Values from experiment

| formula | volume of the unit cell, experimental |
|---|---|
| C12H12Br2Cl2CuN2 (P-1, 31 atoms per cell, 111 K, diffraction) | 384.5 Å³, or 12.40 Å³ per atom |
| Sr4OCl6 (hexagonal, P63mc, 22 atoms per cell, X-ray diffraction) | 554.1 Å³, or 25.19 Å³ per atom |
| FeCr2O4 (chromite (spinel), Fd-3m, Z = 8) | 580.1 Å³, or 10.36 Å³ per atom |
| K8Tl10Zn (P4/nnc, 38 atoms per cell, 296 K, diffraction) | 1476 Å³, or 38.84 Å³ per atom |
| V3As2 (P4/m, Z = 4, single crystal, X-ray diffraction) | 295.6 Å³, or 14.78 Å³ per atom |
| CuTe2 (Pa-3, Z = 4) | 287.5 Å³, or 23.96 Å³ per atom |
| GdVO4 (I41/amd, 24 atoms per cell, powder) | 328.3 Å³, or 13.68 Å³ per atom |
| KNaNbOF5 (Pna21, 36 atoms per cell, 153 K, diffraction) | 567.2 Å³, or 15.75 Å³ per atom |
| K3Na8FeH12S6N2O36 (R-3, hexagonal axes, Z = 3, diffraction) | 2570 Å³, or 12.60 Å³ per atom |
| ThTeSO7 (P21/c, 40 atoms per cell, 100 K, diffraction) | 554 Å³, or 13.85 Å³ per atom |
| AgZn (β', B2, Pm-3m, 2 atoms per cell, medium-temperature phase) | 31.55 Å³, or 15.78 Å³ per atom |
| ScNi (Pm-3m, Z = 1, diffraction) | 31.89 Å³, or 15.94 Å³ per atom |
| Er3Al5O12 (Ia-3d, 160 atoms per cell, 102 K, diffraction) | 1716 Å³, or 10.72 Å³ per atom |
| Ca2SiO4 (gamma orthorhombic, Pnma, 28 atoms per cell, powder, Pnma setting, X-ray diffraction) | 384.7 Å³, or 13.74 Å³ per atom |
| Lu (hcp, P63/mmc, 2 atoms per cell, 297 K) | 59.05 Å³, or 29.52 Å³ per atom |
| KZn4Sb3O12 (R3, hexagonal axes, 60 atoms per cell, 293 K, diffraction) | 746.7 Å³, or 12.44 Å³ per atom |
| Sr3Sn13Rh4 (Pm-3n, 40 atoms per cell, diffraction) | 941.5 Å³, or 23.54 Å³ per atom |
| As2O3 (P21/c, Z = 4, 298 K, diffraction) | 326.8 Å³, or 16.34 Å³ per atom |
| MgO (rocksalt, Fm-3m, Z = 4, single crystal, XRD 002 reflection) | 74.83 Å³, or 9.35 Å³ per atom |
| AgFeS2 (E1_1 type, I-42d, 16 atoms per cell) | 331.8 Å³, or 20.74 Å³ per atom |
| P2H16C3N2O8 (C2/c, 124 atoms per cell, diffraction) | 1006 Å³, or 8.12 Å³ per atom |
| CeCuIn (P-62m, Z = 3) | 206.4 Å³, or 22.93 Å³ per atom |
| MgCo (Fd-3m, Z = 48, diffraction) | 1495 Å³, or 15.57 Å³ per atom |
| ThNi2Ge2 (ThCr2Si2 type, I4/mmm, 10 atoms per cell) | 167.5 Å³, or 16.75 Å³ per atom |